Task: estimate the r²SCAN result for InGa3N4 (space group I-42m).
Answer: calculated electronic band gap 1.4 eV
As measured, In0.25Ga0.75N (alloy, wurtzite, P63mc) has a band gap of 2.71 eV (film, spectroscopic ellipsometry).

Task: estimate the r²SCAN result for Y2Pd12Si7 (space group P-3, No. 147).
Answer: elastic shear modulus 61.9 GPa, Young modulus 165 GPa, Poisson's ratio ν 0.33, theoretical density 8.39 g/cm³, modulus of hydrostatic compression 163 GPa and universal anisotropy index A^U 0.54

Q: What does r²SCAN give for Ca5Ga2Al (space group I4/mcm, No. 140)?
A: The density of states at the Fermi energy is 0.54 per eV per atom.

Task: estimate the r²SCAN result for SrIrGa6 (space group P4/mmm, No. 123).
Answer: Vzz(Sr) 4.04 ×10²¹ V/m², quadrupole asymmetry parameter for strontium 0.00, size of the Sr NMR quadrupolar coupling CQ 29.8 MHz and position of the highest-frequency peak in the strontium NQR spectrum 4.96 MHz

Q: What does HSE06 give for SrZnSbF (space group P4/nmm, No. 129)?
A: The ion-clamped dielectric constant is 7.83, the refractive index (RI) is 2.80, the optical anisotropy Δn is 0.791, the optical reflectivity at photon energies below Eg is 0.224 and the electronic polarizability volume is 14.5 Å³ per formula unit.

Q: What does r²SCAN give for PbSn3O8 (space group Immm, No. 71)?
A: The bulk modulus K is 190 GPa.

Task: estimate the PBEsol result for Li2CdSi (space group Fm-3m, No. 225).
Answer: theoretical density 4.186 g/cm³, average nearest-neighbor distance ⟨dNN⟩ 2.709 Å, a 6.257 Å and average of the 8 shortest interatomic distances from the Si site 2.709 Å

Task: estimate the r2SCAN+rVV10 result for Nb3Ir2Se10 (space group P-1).
Answer: formation energy -0.7 eV atom⁻¹